Calculated properties

## RuLa$_3$Ca (space group Pm$\bar{3}$m)
r²SCAN results
average Bader charge of Ca: 0.50 e
average Bader charge of La: 0.49 e
average Bader charge of Ru: -1.98 e

## Pb$_2$Zr$_6$O (space group P4/mnc)
r²SCAN results
E$_{form}$: -0.77 eV/atom

## cubic TiRu (100) grown on cubic RbBr (100)
r2SCAN+rVV10 results
minimum interfacial distance: 2.91 Å
interface dipole: 1.92 eV

## rutile GeO$_2$, (110) biaxial strain, ε = -0.75%
PET-OMAD-S (machine-learned potential) results
mean atomic volume: 9.3 Å^3/atom
lab value: unstrained GeO2 (P42/mnm): volume = 9.26 Å³/atom (diffraction)